tetragonal In₂SbN (P-4m2, #115) was studied in PBEsol, where its density equals 6.424 g/cm³, its mean distance to the nearest neighbour equals 2.371 Å, its mean distance from Sb to its 4 nearest neighbours equals 2.879 Å and its mean distance from N to its 4 nearest neighbours equals 2.202 Å.

Within rev-vdW-DF2, CaRuN2 (R3m) is found to have a volume of 14.3 Å³/atom.

α-Ta2C (P-3m1) was studied in r2SCAN, where its lowest optical phonon at the zone centre (negative if imaginary) equals 123.2 cm⁻¹, its resistivity from phonons at 300 K (in the basal plane) equals 15.26 μΩ cm, its resistivity from phonons at 300 K (along c) equals 12.04 μΩ cm, its electron-phonon coupling constant λ equals 0.195 and its electrons' mean free path at 300 K equals 17.70 nm. As measured, Ta2C (P-3m1) has a resistivity of 49 μΩ cm (293 K).

cubic Li₂MgPb (Fm-3m, #225) was studied in r2SCAN, where its resistivity at 300 K of a square wire 8 nm wide in r2SCAN equals 36.5 μΩ cm.

orthorhombic SrBiO₂Cl (Cmcm, #63) was studied in r2SCAN+rVV10, where its volume equals 19.6 Å³/atom.

Within HSE06, monoclinic NaCa₄Nb₃S₁₂ (P2₁/c, #14) is found to have a calculated band gap of 3.10 eV.

tetragonal CsCd₄As₃ (P4/mmm, #123) was studied in r2SCAN, where its density equals 5.96 g/cm³, its energy above competing phases equals -14 meV/atom and its cohesive energy equals 2.06 eV/atom.

zinc blende AlP (F-43m, #216) (ε_[001] = +1%, uniaxial) was studied in PBEsol, where its hole mass (harmonic mean over directions) equals 0.344 m_e, its energy relative to the unstrained cell equals 0.521 meV/atom and its uniaxial stress, positive in tension equals 0.849 GPa.

tetragonal Ga₂SbP₃ (I-4m2, #119) (using the Ga₂AlP₃ cell parameters) was studied in PBEsol, where its density of states within about 0.2 eV of the Fermi level equals 0.477 states/eV per atom.

rhombohedral V₇B₆S₆ (R-3, #148) was studied in PBE, where its bulk modulus equals 136 GPa.

rock-salt NbC (Fm-3m) was studied in PBEsol, where its formation energy equals -0.64 eV/atom. Experimentally, it has a formation enthalpy of -141 kJ/mol.

TiAl3-type Pd3In (I4/mmm) was studied in r2SCAN, where its formation energy equals -0.50 eV/atom.

Within PBEsol, gamma-Mg₂GeO₄ is found to have a lattice constant a of 8.260 Å, a density of 4.366 g/cm³, a mean distance to the nearest neighbour of 1.868 Å, a shortest distance from Mg to its first shell of neighbours of 2.064 Å and a longest distance from Mg to its first shell of neighbours of 2.064 Å. As measured, it has a = 8.23 Å (spinel) and a density of 4.389 g/cm³ (spinel, single crystal, 298 K).

tetragonal ScInN₂ (P4/mmm, #123) was studied in r2SCAN (remark: doubtful), where its hole mass (harmonic mean over directions) equals 0.531 m_e.

Ruddlesden-Popper Cs₂CdCl₄ was studied in a hybrid's calculation of manganese's light (HSE06 ΔSCF on r2SCAN+U's structure, scaled to measurement), where its energy of Mn²⁺'s emission equals 2.08 eV.

SrS2 (I4/mcm) was studied in r2SCAN, where its volume equals 24.0 Å³/atom.